Computed values

monoclinic I₄PbSr₄ (C2/m), T = 300 K
functional: r²SCAN+rVV10
median speed (heat carriers along the worst direction): 1.0 km/s
median lifetime (heat carriers along the worst direction): 19 ps

monoclinic Ag₃GeSn₂Te₆ (C2/m)
functional: r²SCAN+rVV10
shear modulus: 28.0 GPa
Young's modulus: 72.9 GPa
Poisson ratio: 0.30
density: 7.32 g/cm³
hydrostatic bulk modulus: 61.0 GPa
universal anisotropy index: 0.61

orthorhombic Bi₂Rb₂Zr (Ibam)
functional: r²SCAN+rVV10
energy above hull: 15 meV/atom
cohesive energy: 3.02 eV/atom
density: 5.07 g/cm³
formation energy with spin-orbit coupling: -0.465 eV/atom

monoclinic Br₄Cl₂IrK₂ (C2/m)
functional: r²SCAN+rVV10
nearest neighbours (Ir–Cl): 2.32 Å
nearest neighbours (Ir–Br): 2.47 Å
nearest neighbours (K–Cl): 3.23 Å

orthorhombic Ni₇Rh₂ (Fmmm)
functional: PBEsol
density of states within about 0.2 eV of the Fermi level: 1.457 states/eV per atom
spin polarisation near the Fermi level: -54.08 %
largest spin moment on one atom: 0.747 μB

As₂LaMg₂, (101̄1) slab, thickness: approx. 10 Å, indexing: ordered cell, substitution: P for outermost As
functional: PBEsol
density of states within about 0.2 eV of the Fermi level: 0.467 states/eV per atom

cubic perovskite O₃PbTi(310), outermost layer a half-occupied layer of O, subsurface PbTiO, from the bulk band edges
functional: HSE06
surface electron affinity: 3.36 eV

antiperovskite BiNSr₃, Hᵢ defect, in the growth limit that most favours this defect
functional: r²SCAN+rVV10 with HSE06 band edges
formation energy with Fermi level in mid gap: 0.11 eV

orthorhombic Ag₅CaIn₂ (Immm)
functional: r2SCAN
quadrupole coupling size (In): 187 MHz
highest NQR line (In): 28.5 MHz

hexagonal Bi₂IrZr₆ (P6̄2m)
functional: r2SCAN
bulk modulus: 118 GPa

orthorhombic GaGe₂Mg₂Y (Pmc2₁)
functional: r2SCAN
states at the Fermi level: 0.39 per eV per atom

MgGe(SO4)3 (R3c)
functional: r2SCAN
electron Frohlich coupling: 2.40
electron polaron binding: 175 meV
electron polaron mass: 0.74 m_e
hole Frohlich coupling: 9.97
mean longitudinal polar phonon: 70 meV

CaBi2O5 (C2/c)
functional: r2SCAN
mean Bader basin volume (Ca): 12.4 Å³
mean Bader basin volume (Bi): 17.2 Å³
mean Bader basin volume (O): 17.6 Å³

tetragonal AuBa₂Bi₄Pd₃ (P4̄m2)
functional: r²SCAN+rVV10
interband ε2 (0.5 eV): 65
interband ε2 (0.75 eV): 45
interband ε2 (1 eV): 29
interband ε2 (1.25 eV): 21
interband ε2 (1.5 eV): 13
interband ε2 (2 eV): 10

orthorhombic Na₂NiO₂ (Cmc2₁)
functional: r²SCAN+U
volume: 11.6 Å³ per atom
measured: volume 11.84 Å³/atom (diffraction)

monoclinic AgPt₂Se₄ (P2/m)
functional: r²SCAN shifted to the HSE06 gap
calculated onset above band gap: 0.47 eV
onset of direct absorption at 10 per μm: 1.54 eV
direct absorption at 589 nm: 44 per μm
efficiency of an ideal solar cell 0.5 μm thick by direct absorption: 15.0 %

Y4N3 (R-3m), (11-20) surface, 8.6 Å film
functional: HSE06
work function: 2.86 eV

rhombohedral B₂O₆TlY (R3̄)
functional: r2SCAN
hole mass (harmonic mean over directions): 1.435 m_e

orthorhombic LaNi₁₀Sc (Pmmm)
functional: r2SCAN
resistivity times mean free path along worst axis: 15.1 ×10⁻¹⁶ Ω m²
spin polarisation of current: 9 %

monoclinic C₆H₁₄N₄O₆ (P2₁/c), biaxial ε_∥ = +3%, (100) plane
functional: r²SCAN+D3(BJ)
volume: 8.6 Å³ per atom
measured: unstrained C6H14N4O6 (P21/c): volume 9.14 Å³/atom (300 K, diffraction)

W₁.₂₅Ta₃.₇₅Si₃ (I4/mcm), statistically disordered mixed crystal
functional: r2SCAN
mixing energy: -11.3 meV/atom
interaction parameter: -0.096 eV per shared site
density: 13.4 g/cm³
volume above Vegard's law: -0.1 %

tetragonal CoGe₂IrLu (I4̄m2), biaxial ε_∥ = +0.75%, (001) plane
functional: HSE06
lowest optical phonon at the zone centre (negative if imaginary): 95.00 cm⁻¹

tetragonal AgO₄VZn (I4̄), vanadium on the Zn site
functional: r²SCAN with HSE06 band edges
remark: further charges may be stable
transition level below conduction band (+3/+2): 3.06 eV
transition level above valence band (+2/+1): 1.49 eV
transition level below conduction band (+2/+1): 2.28 eV
transition level above valence band (+1/0): 2.86 eV

monoclinic Ca₄S₅Sr (C2/m)
functional: r2SCAN
field gradient Vzz (Sr): 0.96 ×10²¹ V/m²
field gradient's asymmetry (Sr): 0.42
quadrupole coupling size (Sr): 7.08 MHz
highest NQR line (Sr): 1.16 MHz

amorphous Si₀.₅Al₀.₂₉B₀.₂₁O₁.₇₅
functional: r2SCAN
remark: a learned potential made the glass
static dielectric constant: 4.63

CoSn6Sb (C2/m)
functional: r2SCAN
states at the Fermi level per eV per atom of its element (Co 3d): 0.47
states at the Fermi level per eV per atom of its element (Sn 5s): 0.040
states at the Fermi level per eV per atom of its element (Sn 5p): 0.31
states at the Fermi level per eV per atom of its element (Sb 5s): 0.049
states at the Fermi level per eV per atom of its element (Sb 5p): 0.13

tetragonal CoGaPdTi (I4̄m2), P = 4 GPa
functional: PBEsol
lowest optical phonon at the zone centre (negative if imaginary): 140.3 cm⁻¹

orthorhombic Au₅NiZn₆ (Immm)
functional: r2SCAN
permittivity at 633 nm (ε1): -11
permittivity at 633 nm (ε2): 11

zinc-blende GaP, interstitial N diffusion, q=0, unpaired electrons: 1
functional: HSE06
migration barrier (in all three dimensions): 1.44 eV

Zr (101̄0)/ThSiO₄ (110) stack
functional: r²SCAN+rVV10
shortest distance across: 2.13 Å
interface dipole: 0.249 eV

cubic Mg₃Pt (Pm3̄m)
functional: PET-OMat-S (machine-learned potential)
shear modulus (Hill average): 32.17 GPa
Young's modulus (Hill average): 83.29 GPa
elastic constant C11: 86.96 GPa
elastic constant C12: 57.87 GPa
elastic constant C44: 54.29 GPa
highest zone-centre vibration of the computed cell: 326.3 cm⁻¹

cubic B₆Mg₃Ni₂₀ (Fm3̄m), neutral V_{Mg} defect, 4a position, fractional coordinates 0, 0, 0, magnesium-rich environment
functional: r2SCAN
unrelaxed formation energy: 2.16 eV